When GaIn<sub>3</sub>Sb<sub>3</sub>As (space group Pmm2) is calculated with LAK, the E<sub>form</sub> is -0.32 eV atom⁻¹.
We ran r²SCAN on a (10-10)-oriented Nb<sub>6</sub>C<sub>5</sub>N surface (space group P-31m) (film thickness 4.6 Å) and found that its surface energy σ is 3.39 J/m2.
When ordered SrTe<sub>0.75</sub>Se<sub>0.25</sub> (space group P2/c) (at a temperature of 600 K) is calculated with r2SCAN+rVV10, the median phonon MFP for thermal transport is 16 nm, the median phonon group velocity (heat-carrying modes) is 1.8 km s⁻¹ and the median phonon lifetime (heat-carrying modes) is 8.0 ps.
We ran r²SCAN on a (111)-oriented Zr<sub>2</sub>ReIn surface (space group Fm-3m) and found that its surface energy σ is 1.70 J/m2.
We ran r²SCAN on BaCdOSe (space group P6<sub>3</sub>mc) and found that its unit-cell parameter a is 4.308 Å, its lattice parameter c is 12.67 Å, its ρ<sub>calc</sub> is 5.620 g/cc, its mean nearest-neighbour distance is 2.379 Å, its minimum first-shell distance around Cd is 2.126 Å and its longest Cd bond length in the first coordination shell is 2.126 Å.
We ran r²SCAN on VRuRhPt (space group Pmmm) and found that its elastic tensor component C<sub>44</sub> is 213 GPa, its elastic tensor component C<sub>55</sub> is 224 GPa and its elastic tensor component C<sub>66</sub> is 240 GPa.
We ran GGA-PBEsol on AlAu<sub>5</sub>P (space group P4/mmm) and found that its ρ<sub>calc</sub> is 14.44 g/cc, its mean nearest-neighbour distance is 2.669 Å, its unit-cell parameter a is 4.125 Å, its lattice parameter c is 7.049 Å and its Al-site bond length averaged over the 12 nearest neighbours is 2.856 Å.
When SeIBr (space group Pna2<sub>1</sub>) is calculated with r2SCAN+D4, the ρ<sub>calc</sub> is 4.29 g/cc and the decomposition energy ΔE<sub>d</sub> (compound minus competing phases) is 58 meV/atom.
We ran r2SCAN+rVV10 on MnGe<sub>2</sub>Se<sub>4</sub> (space group R-3m) and found that its phonon mean free path at 50% cumulative lattice thermal conductivity at 300 K (BTE, r2SCAN) is 14.6 nm and its fractional four-phonon contribution to the inverse lifetime of heat-carrying phonons at 300 K from Boltzmann transport theory at the r2SCAN level is 11.0 %.
When Na<sub>2</sub>CdBr<sub>2</sub>Cl<sub>2</sub> (space group Cmmm) is calculated with vdW-DF-C09, the polycrystalline shear modulus in the Voigt-Reuss-Hill approximation is 11.64 GPa, the Hill-averaged Young's modulus is 29.27 GPa, the max. Γ phonon freq. (computed cell) is 230.4 cm-1, the energy of mixing ΔE<sub>mix</sub> (reference states: Na<sub>2</sub>CdBr<sub>4</sub> and Na<sub>2</sub>CdCl<sub>4</sub>, both in space group Cmmm) is -12.41 meV/atom, the VRH Poisson's ratio is 0.257 and the isotropic aggregate V<sub>P</sub> is 3.166 km s⁻¹.
When AgAu<sub>4</sub>Sn (space group C2/m) is calculated with r²SCAN, the density of states at the Fermi level with spin-orbit coupling is 0.25 per eV per atom.
We ran r²SCAN on Sr<sub>3</sub>Zn<sub>3</sub>Al<sub>8</sub> (space group Immm) and found that its average Bader volume per Sr atom is 18.8 Å^3, its average Bader volume per Zn atom is 22.3 Å^3 and its average Bader volume per Al atom is 21.8 Å^3.
When Bi<sub>2</sub>S<sub>2</sub>ICl (space group Pmm2) is calculated with r2SCAN+rVV10, the calculated band gap is 1.52 eV.
We ran r2SCAN+U on Tl<sub>3</sub>WF<sub>6</sub> (space group C2/m) and found that its Curie point is 1.6 K, its mean-field critical temperature is 2.1 K, its Curie–Weiss θ is 2.1 K, its bandwidth of spin-wave excitations is 0.53 meV, its spin-wave stiffness is 2.2 meV Å² and its exchange stiffness A is 0.01 pJ/m.
We ran r²SCAN on 2H-gallium(III) phosphide ((10-10)-plane biaxial strain: -1.5%) (remark: without LO-TO splitting) and found that its highest-frequency Γ mode without LO–TO splitting is 390 cm-1. In experiments on unstrained GaP (F-43m), the highest zone-centre phonon is 364.2 cm⁻¹ (far-infrared ellipsometry).
When Ti<sub>10</sub>NiSnSb<sub>4</sub> (space group I422) is calculated with r²SCAN, the unscreened Drude plasma energy is 1.94 eV, the minimum unscreened plasma energy over polarizations is 1.36 eV, the energy of the lowest plasmon mode is 17.63 eV, the solar energy absorption of an opaque layer is 46 %, the luminous transmittance T<sub>lum</sub> for a 10 nm thin film is 33 % and the width of the photon-energy range with hyperbolic dispersion is 0.00 eV.
We ran r2SCAN with HSE06's shift on amorphous TiO<sub>2</sub>-doped HfO<sub>2</sub> (7 mol% TiO<sub>2</sub>) (remark: a learned potential made the glass) and found that its calculated Tauc optical gap is 4.573 eV and its optical constant n at 633 nm is 2.109.
We ran r2SCAN+rVV10 on BaCeNiSe4 (space group P21/m) and found that its magnetization M is 0.00 Bohr magnetons per atom.
We ran r2SCAN+rVV10 on a-SiO<sub>2</sub>-Al<sub>2</sub>O<sub>3</sub>-ZnO (molar ratio 70.2:17:12.9) (remark: a learned potential made the glass) and found that its volumetric mass density is 2.652 g/cc, its modulus of elasticity in tension is 74.921 GPa, its mean cation coordination number is 4.028, its mean bond length is 1.705 Å and its formation energy per atom is -2.885 eV atom⁻¹.
We ran r²SCAN on Na<sub>6</sub>PdCl<sub>8</sub> (space group Fm-3m) and found that its maximum integrated spin magnetization within an atomic sphere is 1.26 μB.
We ran r2SCAN+rVV10 on CsYSnI<sub>6</sub> (space group P312) and found that its n(Cs 5p) per atom summed over filled states is 6.0, its Cs 5p-band center vs. VBM (occupied states) is -7.80 eV, its n(Y 4d) per atom summed over filled states is 1.8, its n(Sn 5s) per atom summed over filled states is 2.0, its Sn 5s-band center vs. VBM (occupied states) is -5.11 eV and its n(Sn 5p) per atom summed over filled states is 1.6.
We ran r²SCAN on Ti<sub>5</sub>IrGa<sub>2</sub> (space group I4/mmm) and found that its density of states at the Fermi level with spin-orbit coupling is 0.52 per eV per atom.
We ran r²SCAN on Ba2AgAu3Sn4 (space group P-4m2) and found that its ρ<sub>calc</sub> is 9.12 g/cc.
We ran r²SCAN on CdCrPuO<sub>6</sub> (space group P-31c) and found that its ΔE<sub>hull</sub> is 192 meV/atom, its cohesive energy per atom is 4.90 eV atom⁻¹, its ρ<sub>calc</sub> is 7.38 g/cc and its formation energy per atom including spin-orbit coupling is -2.208 eV atom⁻¹.